DFT results

HSE06 hybrid DFT run on RbAuS in Cmcm, #63 finished: atomic volume = 31.8 A^3/atom; vs observed: volume = 29.63 Å³/atom (diffraction)
HSEsol run on KYSiS4 in P21, #4 finished: total magnetic moment per atom = 0.00 μB/atom
r2SCAN meta-GGA run on Sn2(BF4)F3 in P3m1, #156 finished: crystallographic density D_x = 3.62 g/cm³, energy of cohesion = 4.58 eV atom⁻¹
r2SCAN+U run on LiFeO2 in Pna21, #33 finished: max. AM spin splitting = 0.18 eV, average altermagnetic (AM) splitting of opposite-spin bands = 0.019 eV, E(lowest non-altermagnetic order) − E(lowest altermagnetic order) = 50.5 meV per magnetic atom
revPBE run on VCl3 in R-3, #148, nanosheet, 1-layer slab finished: total magnetic moment per atom = 0.50 μB/atom
isotropic Eliashberg theory in r2SCAN run on fluorite-type RhH2 finished: superconducting critical temperature T_c from the isotropic Eliashberg equations = 0.2 K
r2SCAN meta-GGA run on CsAuO2 in Immm finished: E_f = -0.89 eV atom⁻¹
r2SCAN meta-GGA run on AgPt3O6 in Cmmm, #65 finished: calculated electronic band gap = 0.00 eV
PBEsol run on SiO2: α-quartz with 1 F, 1 N and 3 H added, in charge state −1, structure ea31f5 finished: total energy change from the initial state = -0.07 eV
r2SCAN meta-GGA run on Y3Mg3CuSi2 in P-62m, #189 finished: crystallographic density D_x = 3.99 g/cm³, ΔE vs. competing phases = -53 meV per atom, energy of cohesion = 3.98 eV atom⁻¹, DOS at the Fermi level = 0.21 per eV per atom
r2SCAN meta-GGA run on Sc4MgAl8 in I4/m, #87 finished: total magnetic moment per atom = 0.00 μB/atom
r2SCAN meta-GGA run on SrCaNF in F-43m, #216 finished: E_f = -2.15 eV atom⁻¹
r2SCAN meta-GGA run on Th2Cu2ZnGe in P-6m2 finished: B_0 = 103 GPa
r2SCAN, of the electrons alone, at long wavelengths run on Cs2RbYCl6 in Fm-3m, #225 finished: refractive index anisotropy (Δn) = 0.000, optical refractive index = 1.570
GGA-PBE run on ZrNb2Si6 in C222 finished: atomic volume = 15.3 A^3/atom
HSE06@PBE run on CdCl2 in R-3m, #166, nanosheet, 3-layer stack finished: surface IP = 8.94 eV
GGA-PBEsol run on AgGaTe2 in I-42d finished: calculated electronic band gap = 0.27 eV; vs observed: band gap = 1.32 eV
PW91 run on ZrW5N6 in P-31m, #162, ε_[1-100] = +0.5%, uniaxial finished: calculated electronic band gap = 0.00 eV
r2SCAN+rVV10 run on pollucite-type CsGaSi2O6 in I41/a, #88 finished: crystallographic density D_x = 3.70 g/cm³, ΔE vs. competing phases = -11 meV per atom, energy of cohesion = 5.82 eV atom⁻¹
HSE06 hybrid DFT run on Th3P4-type Th3As4 finished: atomic volume = 24.8 A^3/atom
PET-OMat-S (machine-learned potential) run on t-ZrO2, ε_[110] = +1%, uniaxial finished: atomic volume = 11.6 A^3/atom; vs observed: unstrained ZrO2 (P42/nmc): volume = 11.13 Å³/atom (diffraction)
PBE+D3(BJ) run on orthorhombic SiS2, biaxially strained by +2.4% in the (100) plane, cell otherwise fixed finished: total energy per atom referenced to zero strain = 5.625 meV per atom, avg. in-plane stress (+ = tension) = 1.735 GPa
r2SCAN meta-GGA run on huntite-type YSc3(BO3)4 finished: total magnetic moment per atom = 0.00 μB/atom
HSE06 hybrid DFT run on cubic perovskite CsMgF3 (remark: without LO-TO splitting) finished: highest Γ-point phonon frequency = 298 cm^-1